Lattice constant a, by material and method

MgYAg (P-62m)
- calculated, r²SCAN: 7.101 Å
- lab: 7.661 Å (diffraction)

Na4NpO5 (I4/m)
- calculated, GGA-PBEsol: 7.532 Å
- lab: 7.515 Å (β)

PbO (P4/nmm)
- calculated, PBE0: 3.978 Å
- calculated, GGA-PBEsol: 3.987 Å
- calculated, GGA-PBE: 4.056 Å
- calculated, DFT-LDA: 3.944 Å
- calculated, r²SCAN: 3.987 Å
- lab: 3.974 Å (litharge)
- lab: 3.968 Å (77 K, diffraction)
- lab: 3.97 Å (α, tetragonal)
- lab: 3.98 Å (tetragonal)

Pr2O2Se (P-3m1)
- calculated, GGA-PBEsol: 3.912 Å
- lab: 4.009 Å (diffraction)
- lab: 4.011 Å (diffraction)
- lab: 4.01 Å (hexagonal)

ZrGeO4 (I41/amd)
- calculated, HSE: 6.701 Å
- calculated, r²SCAN: 6.712 Å
- calculated, GGA-PBEsol: 6.707 Å
- lab: 6.694 Å (powder, X-ray diffraction)

LuFe4Ge2 (P42/mnm)
- calculated, GGA-PBEsol: 7.033 Å
- lab: 7.199 Å (polycrystal, 60 K, neutron powder diffraction)
- lab: 7.2 Å (ZrFe4Si2 type)

PrAl2Si2 (P-3m1)
- calculated, GGA-PBEsol: 4.163 Å
- lab: 4.21 Å (X-ray powder diffraction)

RbCeS2 (R-3m)
- calculated, GGA-PBEsol: 4.163 Å
- lab: 4.246 Å (α-NaFeO2 type, X-ray diffraction)

β-Ge3N4 (P63/m)
- calculated, GGA-PBE: 8.128 Å
- calculated, r²SCAN: 8.051 Å
- calculated, HSE: 8.031 Å
- calculated, PBE0: 8.034 Å
- calculated, GGA-PBEsol: 8.057 Å
- lab: 8.038 Å (powder)

GdIn (Pm-3m)
- calculated, GGA-PBEsol: 3.741 Å
- lab: 3.83 Å (diffraction)

ThCd2 (P6/mmm)
- calculated, r²SCAN: 5.062 Å
- calculated, GGA-PBEsol: 5.024 Å
- lab: 5.005 Å (AlB2 type)

RhGe4 (P3121)
- calculated, r²SCAN: 6.217 Å
- lab: 6.194 Å (300 K, X-ray diffraction)
- lab: 6.191 Å (290 K, X-ray diffraction)